Computed values

With SevenNet-l3i5 (machine-learned potential), we obtain for AlGa2BSb3As (Pm) an aggregate compressional wave velocity V<sub>P</sub> of 3.914 km s⁻¹, a S-wave velocity of the polycrystalline material of 2.012 km s⁻¹ and a θ<sub>D</sub>^el of 229.3 K.
With r²SCAN+rVV10, we obtain for PaSc<sub>2</sub>Rb<sub>3</sub>Te<sub>6</sub> (C2/m) a magnitude of the spin contribution to the protactinium magnetic moment in the presence of SOC of 1.10 μ_B.
With GGA-PBEsol, we obtain for BeK<sub>4</sub>P<sub>2</sub> (R-3m) a lattice parameter a of 5.489 Å, a c of 24.93 Å, a ρ of 1.742 g/cm3 and an average nearest-neighbor distance ⟨d<sub>NN</sub>⟩ of 2.711 Å. In experiments on BeK4P2 (R-3m), a = 5.588, c = 25.132 Å (structure determination).
Calculations on MgCa<sub>3</sub>Te<sub>2</sub>Br<sub>4</sub> (R3m) with r²SCAN+rVV10 yield a ρ of 3.86 g/cm3, an energy above the lowest-energy combination of other phases of 19 meV per atom and an E<sub>coh</sub> of 3.89 eV/atom.
With GGA-PBEsol, we obtain for Ga7PAs4Sb2 (R3m) a bulk modulus B<sub>0</sub> of 64 GPa.
Calculations on SnRhTa (F-43m) (+4.5% equibiaxial strain in (001), other strain components zero) with HSE yield a computed minimum direct band gap of 1.725 eV.
With r²SCAN+rVV10 with HSE06 band edges, we obtain for Na vacancy in Na14Mg2Te9 (P-3) (site 2c at 0 0 0.25) (remark: further charges may be stable) a ZPL energy for electron capture by the 0 charge state of 2.08 eV, a relaxation energy for electron capture in charge state 0 of 0.51 eV, an average phonon energy for electron capture in charge state 0 of 20 meV, a lower bound to the Huang-Rhys S factor for electron capture at a centre in charge state 0 of 25.6, a classical nonradiative multiphonon (NMP) barrier for electron capture in charge state 0 of 1.20 eV and a PL peak position for radiative electron capture by the 0 charge state of 1.57 eV.
With r²SCAN, we obtain for La<sub>4</sub>PNS<sub>2</sub> (P2/m) a mean atoms-in-molecules (AIM) charge on La of 1.66 e, a mean atoms-in-molecules (AIM) charge on P of -1.83 e, a mean atoms-in-molecules (AIM) charge on N of -1.87 e and a mean atoms-in-molecules (AIM) charge on S of -1.46 e.
Calculations on UMnCsS<sub>3</sub> (Cmcm) with r²SCAN+rVV10 yield a DOS(E<sub>F</sub>) (with SOC) of 0.23 per eV per atom.
Calculations on HfPdPtAl (F-43m) with MACE-MPA-0 (machine-learned potential) yield a frequency of the lowest Γ-point optical mode (negative values denote imaginary frequencies) of 66.18 cm-1.
With r²SCAN with spin–orbit coupling, we obtain for chalcopyrite ZnGeAs<sub>2</sub> (remark: The undoped crystal's own electrons and holes change the coefficient by 10 μV/K or more up to 10¹⁹ per cm³ at 900 K, and the second set's often at heavier doping and lower temperature too. Those values hang on the gap, and on giving electrons and holes the same relaxation time. r2SCAN usually makes a gap too narrow. HSE06 gives these bands a gap of 0.96 eV) an intrinsic carrier concentration at 300 K of 3.6e+13 per cm³, an intrinsic carrier concentration at 600 K of 2.8e+16 per cm³ and an intrinsic carrier concentration at 900 K of 4.9e+17 per cm³.
Calculations on the Ag<sub>Zn</sub> defect in GaZn<sub>2</sub>AgO<sub>4</sub> (I-42m) with r²SCAN with HSE06 band edges yield a 0–0 transition energy for hole capture starting from charge state -1 of 1.27 eV, a Franck–Condon shift for hole capture at charge -1 of 0.33 eV, a classical barrier ΔE<sub>b</sub> for non-radiative hole capture in the -1 charge state of 0.66 eV and a peak photon energy emitted if hole capture by the -1 charge state is radiative of 0.94 eV.
Calculations on NpInCsCl<sub>6</sub> (P312) with r²SCAN+U yield a Np atomic magnetic moment μ(Np) of 2.89 μ_B.
Calculations on Pr5Si4 (P41212) with GGA-PBEsol yield a bulk modulus B<sub>0</sub> of 67 GPa.
Calculations on La7C3I10 (P-1) with r²SCAN+rVV10 yield a partial DOS of La 5d states at E<sub>F</sub> per eV and La atom of 0.45, a partial DOS of La 4f states at E<sub>F</sub> per eV and La atom of 0.054, a partial DOS of C 2p states at E<sub>F</sub> per eV and C atom of 0.006 and a partial DOS of I 5p states at E<sub>F</sub> per eV and I atom of 0.038.
Calculations on S impurity on the N site at the interface between HfN(111) and GaN(0001) (2.85×10¹⁴/cm²) with HSE (remark: the reference site may not be converged; a lone dopant may differ; an idealized interface; the same calculation in r2SCAN failed its lab check on Si and Ge) yield an impurity segregation energy (interface minus bulk GaN) of -1.09 eV, an impurity segregation energy (interface minus bulk HfN) of -1.15 eV and a partition energy in HfN relative to GaN of 0.06 eV.
Calculations on Au<sub>6</sub>AgMg<sub>5</sub> (Immm) with r²SCAN yield a mean atoms-in-molecules (AIM) charge on Mg of 1.62 e, a mean atoms-in-molecules (AIM) charge on Ag of 0.04 e and a mean atoms-in-molecules (AIM) charge on Au of -1.36 e.
Calculations on Ta<sub>2</sub>O<sub>5</sub> (Pmmn) (at a temperature of 300 K) with r²SCAN yield a 50% thermal conductivity accumulation frequency at 100 nm grain size of 115 cm-1 and a 90% thermal conductivity accumulation frequency at 100 nm grain size of 330 cm-1.
Calculations on CrK<sub>2</sub>RbH<sub>6</sub> (Fm-3m) with r²SCAN shifted to the HSE06 gap yield a n(0) of 1.66, a high-frequency dielectric constant of 2.76, a n(589 nm) of 1.69, an Abbe's number of 31, a direct absorption onset at α = 1 μm⁻¹ of 4.96 eV and a computed absorption onset energy minus bandgap of 0.19 eV.
With r²SCAN, we obtain for MgP (P4<sub>2</sub>/mnm) (at a temperature of 300 K) a lattice thermal conductivity along the a axis within a single 100 nm grain of 6.8 W m⁻¹ K⁻¹, a lattice thermal conductivity κ<sub>L</sub> of an individual 100 nm crystallite along the b axis of 6.8 W m⁻¹ K⁻¹ and a lattice thermal conductivity κ<sub>L</sub> of an individual 100 nm crystallite along the c axis of 7.9 W m⁻¹ K⁻¹.
With HSE, we obtain for the In<sub>0.25</sub>Ga<sub>0.75</sub>As/GaAs(001) heterojunction with an interfacial S_As defect (1.56×10¹⁴/cm²) an impurity segregation energy (interface minus bulk GaAs) of -0.13 eV, an impurity segregation energy (interface minus bulk In<sub>0.25</sub>Ga<sub>0.75</sub>As) of 0.04 eV and a partition energy in In<sub>0.25</sub>Ga<sub>0.75</sub>As relative to GaAs of -0.17 eV.
With r²SCAN with HSE06 band edges, we obtain for F on O's site in CaZrSi2O7 (C2) (site 4c at 0.12 0.79 0.28, in the growth that favours it most) (remark: further charges may be stable) a formation energy with the Fermi level at midgap of 0.20 eV.
Calculations on Mg<sub>2</sub>SBr<sub>2</sub> (R-3m) with r²SCAN+rVV10 yield a CBM effective mass of 0.54 m0.
With HSE06 with spin–orbit coupling, we obtain for holes in LaSr<sub>3</sub>P<sub>3</sub> (P2<sub>1</sub>3) a Seebeck coefficient S at T = 900 K and doping concentration 1e+18 cm⁻³ of 620 uV/K, a Seebeck coefficient S at T = 900 K and doping concentration 1e+19 cm⁻³ of 423 uV/K, a Seebeck coefficient S at T = 900 K and doping concentration 1e+20 cm⁻³ of 233 uV/K and a Seebeck coefficient S at T = 900 K and doping concentration 1e+21 cm⁻³ of 71 uV/K.
With r²SCAN, we obtain for Sr<sub>2</sub>TeO<sub>5</sub> (P2<sub>1</sub>2<sub>1</sub>2<sub>1</sub>) a ρ of 5.67 g/cm3, an energy above the lowest-energy combination of other phases of 3 meV per atom and an E<sub>coh</sub> of 4.84 eV/atom.
With r²SCAN+rVV10, we obtain for K2EuI4 (Pbam) a magnitude of the spin contribution to the europium magnetic moment in the presence of SOC of 6.91 μ_B and a total spin moment M<sub>spin</sub> with spin–orbit coupling (SOC) of 6.98 μB per formula unit.
With r²SCAN, we obtain for orthorhombic MnNdO<sub>3</sub> (remark: 4f moments left out) a net magnetization of 0.8 μ_B/atom.
Calculations on C<sub>18</sub>H<sub>10</sub>N<sub>2</sub>O<sub>2</sub>S<sub>2</sub> (Cc) with r²SCAN+rVV10 yield a nearest-neighbour bond length d(C–H) of 1.08 Å, a nearest-neighbour bond length d(C–O) of 1.22 Å, a nearest-neighbour bond length d(C–N) of 1.34 Å, a distance between nearest carbon atoms of 1.39 Å and a nearest-neighbour bond length d(C–S) of 1.74 Å.
With r²SCAN, we obtain for KCr3Te3 (P63/m) a distance to the convex hull of 19 meV per atom, an E<sub>coh</sub> of 3.15 eV/atom, a ρ of 4.99 g/cm3 and a DFT+SOC formation energy of -0.556 eV/atom.
With r²SCAN+rVV10, we obtain for the Sb<sub>2</sub>TeSe<sub>2</sub> (0001)/ZnTe (110) interface an interface separation energy of 0.195 J m-2 and a d<sub>min</sub> (film–substrate) of 3.66 Å.
Calculations on Cd<sub>4</sub>AsPI<sub>2</sub> (I-42m) with r²SCAN+rVV10, harmonic yield a lowest Γ-point optical phonon frequency (r2SCAN, negative if imaginary) of 36 cm-1, a highest Γ-point phonon frequency without LO-TO splitting (r2SCAN) of 336 cm-1, a minimum r2SCAN phonon frequency at cell-doubling zone-boundary points (negative if imaginary) of 19 cm-1, a most negative vibrational frequency with the r2SCAN meta-GGA (0 if all frequencies are real) of 0 cm-1, a highest r2SCAN phonon frequency of 346 cm-1 and a ⟨ω<sub>ph</sub>⟩ (r2SCAN) of 119 cm-1.
With r²SCAN+rVV10, we obtain for Bi<sub>3</sub>Sr<sub>4</sub>Ba<sub>2</sub>F<sub>2</sub> (I4/mmm) a mean atomic volume of 33 Å^3/atom.